[r2SCAN+rVV10] LiSrPo3 (P4/nmm): net magnetization = 0.0 μB/atom
[r2SCAN+rVV10] EuSnBi (No. 141) (remark: the magnetic order is undecided): largest site-resolved magnetic moment = 6.82 Bohr magnetons, magnetic polarization J = 0.00 T, Fermi-level spin polarization magnitude = 0.0 %, energetic preference for ferromagnetism over the lowest-lying alternative ordering = -3 meV per magnetic atom
[r2SCAN meta-GGA] SrSn₃ (No. 160): calculated band gap = 0.0 eV
[r2SCAN meta-GGA] TaAgCo₂ (No. 123) (remark: doubtful: it includes the strain energy of another functional's geometry): enthalpy of formation = 0.2 eV atom⁻¹
[HSE06, on the structure from r2SCAN+rVV10] Tl₃VS₄ (No. 217): HSE06 electronic dielectric constant = 7.13
[r2SCAN meta-GGA] Cs₂CdTiTe₄ (No. 121): bulk elastic modulus = 17 GPa
[isotropic Eliashberg theory in PBEsol] Sc2TlC (R3m): isotropic Migdal–Eliashberg critical temperature = 0.4 K
[r2SCAN meta-GGA] hexagonal TaB₂, under 4 GPa pressure: N(E) within ~0.2 eV of EF = 0.312 states/eV per atom, ⟨vF⟩ = 9.221 10⁵ m/s, unscreened plasma energy averaged over polarisation directions = 9.456 eV, intraband plasma frequency ωp (E ∥ ab) = 9.313 eV, bare c-axis plasma frequency ωp,c = 9.736 eV, (ρλ)_avg over directions = 5.648 10⁻¹⁶ Ω m²
[a learned potential, quasi-harmonic to first order, on a structure that the potential relaxed and DFT didn't] Ir₅Zn₂AlB₂ (No. 127): mean linear thermal expansivity at 300 K calculated with a machine-learned force field (MLFF) = 8.7 ×10⁻⁶ K⁻¹, linear thermal expansivity α averaged over 300–1000 K with a machine-learned force field = 9.4 ×10⁻⁶ K⁻¹, thermodynamic Grüneisen parameter at 300 K computed with a machine-learned interatomic potential = 2.23, MLIP-predicted isochoric thermal pressure coefficient at 300 K = 6.45 MPa/K, a-axis CTE at 300 K (MLIP) = 9.6 ×10⁻⁶ K⁻¹, linear thermal expansivity parallel to b at T = 300 K (machine-learned force field) = 9.6 ×10⁻⁶ K⁻¹
[r2SCAN+rVV10] BaGdCuTe₃ (No. 63): calculated density = 6.57 g/cm^3, formation energy with respect to competing phases = -39 meV per atom, cohesive energy = 4.49 eV atom⁻¹
[HSE06 hybrid DFT] CaCl2-type CaBr₂: calculated minimum direct energy gap = 5.93 eV
[r2SCAN meta-GGA] Sr₃Ru₂Tc₂O₁₂ (No. 81): largest site-resolved magnetic moment = 1.17 Bohr magnetons, magnetic polarization J = 0.00 T, Fermi-level spin polarization magnitude = 100 %
[r2SCAN+rVV10] KLi5Se3 (Imm2): net magnetization = 0.0 μB/atom
[r2SCAN meta-GGA] hexagonal Na₃Sb: volume = 29 A^3/atom; vs experiment: volume = 29.48 Å³/atom (diffraction)
[r2SCAN meta-GGA] SrCaCo₄As₄ (No. 123): volume = 17 A^3/atom
[r2SCAN meta-GGA] Hf₂N₂S (No. 164): volume = 14 A^3/atom